First-principles data

NaMgN (space group P4/nmm) by r²SCAN+rVV10 => ΔE$_{f}$ -0.5 eV/atom
orthorhombic ZnCuLi$_{4}$O$_{4}$ (space group Pmm2) by r2SCAN => energy of the lowest non-ferromagnetic order relative to the ferromagnetic state -2.5 meV per magnetic atom
SrZnP2 (space group I-4m2) by r²SCAN+rVV10 => D$_{calc}$ 4.26 g cm⁻³, energy relative to competing phases 150 meV per atom, cohesive energy (E$_{coh}$) 3.42 eV/atom, DOS at E$_{F}$ 0.09 per eV per atom
monoclinic Ag$_{2}$LiSbS$_{3}$ (space group Cc) by r²SCAN, on the structure from r²SCAN+rVV10 => high-frequency dielectric constant calculated with r2SCAN 7.16
cubic RhNiSr$_{2}$O$_{6}$ (space group Fm$\bar{3}$m) by r²SCAN+U => D$_{calc}$ 5.98 g cm⁻³, energy relative to competing phases 6 meV per atom
orthorhombic Pd$_{3}$Cs$_{2}$Te$_{4}$ (space group Fmmm) by HSE06 => computed smallest direct gap 1.49 eV
cubic Mo$_{2}$WNb (space group Fm$\bar{3}$m) by PBE => ΔE$_{f}$ -0.1 eV/atom
orthorhombic RhCaSrH$_{5}$ (space group Imm2) by r2SCAN => D$_{calc}$ 3.84 g cm⁻³, energy relative to competing phases 11 meV per atom, cohesive energy (E$_{coh}$) 3.29 eV/atom
hexagonal TaVC$_{2}$ (space group P$\bar{6}$m2) by MACE-MPA-0 (machine-learned potential) => lowest zone-centre optic mode frequency (negative when imaginary) 160.3 1/cm
Sc3InB (space group Pm-3m), on the lattice of Sc3InN by LDA => density of states within about 0.2 eV of the Fermi energy 0.941 states/eV per atom
wurtz-stannite MgCu$_{2}$SiS$_{4}$ by r2SCAN => ΔE$_{f}$ -0.8 eV/atom
tetragonal CuPtMo$_{2}$ (space group P4mm) by PBEsol => density of states within about 0.2 eV of the Fermi energy 0.740 states/eV per atom, mean Fermi speed 2.765 10⁵ m/s
K2AgCuF6 (space group Fm-3m), double counting: following, kelvin: 600 by PBEsol+DMFT at 600 K => magnetic-ion contribution to the states at the poorer edge of the DMFT gap (0 if there is no gap or a wide band sets it) 24 %
zinc blende GaAs (space group F$\bar{4}$3m), biaxially strained by +2.4% in the (001) plane by PET-MAD-S 1.6 (machine-learned potential) => volume per atom 23 Å³ per atom [measured: unstrained GaAs (F-43m): volume 22.59 Å³/atom (diffraction)]
beta-NaN$_{3}$ by r2SCAN (remark: without LO-TO splitting) => ω$_{max}$(Γ) 2195 1/cm
orthorhombic AlNb (space group Cmmm) by r2SCAN => ΔE$_{f}$ -0.3 eV/atom
CsRb2Cl3 (space group P-3m1) by PBEsol => optical anisotropy Δn (n$_{e}$ − n$_{o}$) 0.001
Ca2ThI6 (space group P21/m) by HSE06 => computed smallest direct gap 0.83 eV
In2AlP2As (space group I-4m2) by PBEsol (remark: without LO-TO splitting) => ω$_{max}$(Γ) 395 1/cm
tetragonal NiFeZr$_{2}$Sb$_{2}$ (space group I$\bar{4}$2d) by r²SCAN+rVV10 => D$_{calc}$ 8.02 g cm⁻³, energy relative to competing phases -43 meV per atom, cohesive energy (E$_{coh}$) 5.26 eV/atom
Th2Au2Cd (space group P4/mbm) by r2SCAN => net magnetization 0.0 μB per atom
tetragonal WNbC (space group P4/nmm) by SevenNet-0 (machine-learned potential) (remark: without LO-TO splitting) => ω$_{max}$(Γ) 607 1/cm
orthorhombic GaAl$_{4}$In$_{3}$As$_{8}$ (space group Amm2) by r2SCAN => computed electronic band gap 1.5 eV
monoclinic LiGeSbO$_{4}$ (space group P2$_{1}$) by r²SCAN+U => net magnetization 0.0 μB per atom
rhombohedral ordered AlP$_{0.875}$As$_{0.125}$ (space group R3), at the lattice parameters of Ga$_{8}$P$_{7}$As by optB88-vdW => computed smallest direct gap 0.904 eV
CuCo2O4 (space group P2/m) by r2SCAN => D$_{calc}$ 5.34 g cm⁻³, energy relative to competing phases 117 meV per atom, cohesive energy (E$_{coh}$) 4.60 eV/atom, DOS at E$_{F}$ 0.20 per eV per atom
orthorhombic SnIn$_{3}$Cu$_{2}$ (space group Fmm2) by PET-OMAD, quasi-harmonic to first order, on a structure that the potential relaxed and DFT didn't => average linear thermal expansion coefficient at 300 K (machine-learning potential) 25.8 ppm/K, linear thermal expansion coefficient along the a axis at 300 K from a machine-learning potential 20.7 ppm/K, MLIP-predicted axial thermal expansion coefficient α$_{b}$ at 300 K 31.2 ppm/K, thermal expansion coefficient along the c axis at 300 K from a machine-learned potential 25.6 ppm/K
cubic AlCu$_{2}$Mo (space group F$\bar{4}$3m) by MACE-MPA-0 (machine-learned potential) (remark: without LO-TO splitting) => ω$_{max}$(Γ) 312 1/cm
orthorhombic AgNiSr$_{4}$ (space group Pmc2$_{1}$) by r2SCAN => net magnetization 0.0 μB per atom
Cu: the Cu(111) surface with 1 Cu, 2 O and 1 S added, structure 17988b by PBEsol => energy difference ΔE with respect to the starting configuration -0.87 eV
β-AlLi (space group Fd$\bar{3}$m), uniaxial strain ∥ [110]: -1% by LDA => density of states within about 0.2 eV of the Fermi energy 0.172 states/eV per atom, mean Fermi speed 5.478 10⁵ m/s, E(ε) − E(0) 0.452 meV per atom, uniaxial normal stress (compression negative) -1.038 GPa
hexagonal PtLaAs (space group P6$_{3}$/mmc) by r²SCANh => ΔE$_{f}$ -1.6 eV/atom